First-principles data

| Formula | Symmetry | System | Method | Remark | Result | expt. |
|---|---|---|---|---|---|---|
| orthorhombic V₃B₃C | Cmcm | - | r2SCAN | - | ρ 5.52 g cm⁻³; energy above the convex hull of competing phases 16 meV atom⁻¹; cohesive energy 6.51 eV atom⁻¹; density of states at the Fermi energy 0.37 per eV per atom | - |
| cubic RuScTe | F-43m | - | r2SCAN | - | average volume per atom 21 Å^3/atom | - |
| K2BeGeS4 | I-42m | - | r2SCAN+rVV10 | - | total magnetic moment per atom 0.0 μ_B/atom | - |
| BaHg | Pm-3m | - | PBEsol | - | a-axis length 4.087 angstrom; ρ 8.219 g cm⁻³; mean nearest-neighbour (NN) spacing 3.540 angstrom | a = 4.133 Å (CsCl type) |
| rhombohedral NaNGeO | R3m | - | vdW-DF2 | - | formation energy from the elements -0.5 eV atom⁻¹ | - |
| tetragonal ordered In₀.₂Ga₀.₄Al₀.₄As(100) | I-4m2 | 6.1 Å film | revPBE+D3(BJ) | doubtful: it includes the strain energy of another functional's geometry | surface energy 1.0 J/m2 | - |
| cubic Pb₃SrSe₄ | Pm-3m | - | PBEsol | - | Debye characteristic temperature from elastic data 207.8 K | - |
| orthorhombic Al₃Pd | Cmcm | - | r2SCAN | - | ρ 4.63 g cm⁻³; energy above the convex hull of competing phases 23 meV atom⁻¹; cohesive energy 4.20 eV atom⁻¹; density of states at the Fermi energy 0.26 per eV per atom | Al3Pd (phase not stated): density 4.583 g/cm³ (X-ray) |
| TaMo3 | P4/mmm | - | r2SCAN | - | 300 K lattice-scattering resistivity in the basal plane 4.569 μΩ-cm; phonon contribution to the c-axis resistivity at 300 K 4.512 μΩ-cm; EPC constant λ 0.249; mean free path le of conduction electrons at 300 K 18.98 nm | - |
| hexagonal Tb₄CaSi₃O₁₃ | P6₃ | - | r2SCAN | - | ρ 6.22 g cm⁻³; energy above the convex hull of competing phases -23 meV atom⁻¹ | - |
| Ga₂₄In₁₂N₃₆:Ca (4 nm thick) | - | - | HSE06 multiphonon and radiative capture coefficients in Shockley-Read-Hall statistics | - | log10(τ_SRH) -4.12 s | - |
| rhombohedral CdTlAsTe₃ | R3m | - | r2SCAN | - | average volume per atom 33 Å^3/atom | - |
| rhombohedral AlBNP | R3m | - | PBEsol | - | elastic modulus C33 396.1 GPa; elastic modulus C44 81.70 GPa; Hill-averaged Poisson ratio 0.223; longitudinal wave velocity of the polycrystalline aggregate 10.43 km/s; polycrystalline shear wave velocity 6.226 km/s; Debye characteristic temperature from elastic data 910.4 K | - |
| tetragonal NbO₅P | - | - | r2SCAN | - | ρ 4.00 g cm⁻³; energy above the convex hull of competing phases -37 meV atom⁻¹; cohesive energy 6.12 eV atom⁻¹ | - |
| orthorhombic InI | Cmcm | - | GLLB-SC | - | theoretical direct gap Eg,dir 2.173 eV | - |
| rhombohedral C | R-3m | - | rev-vdW-DF2 | - | average volume per atom 9 Å^3/atom | C (Fd-3m): volume 5.67 Å³/atom (diffraction) |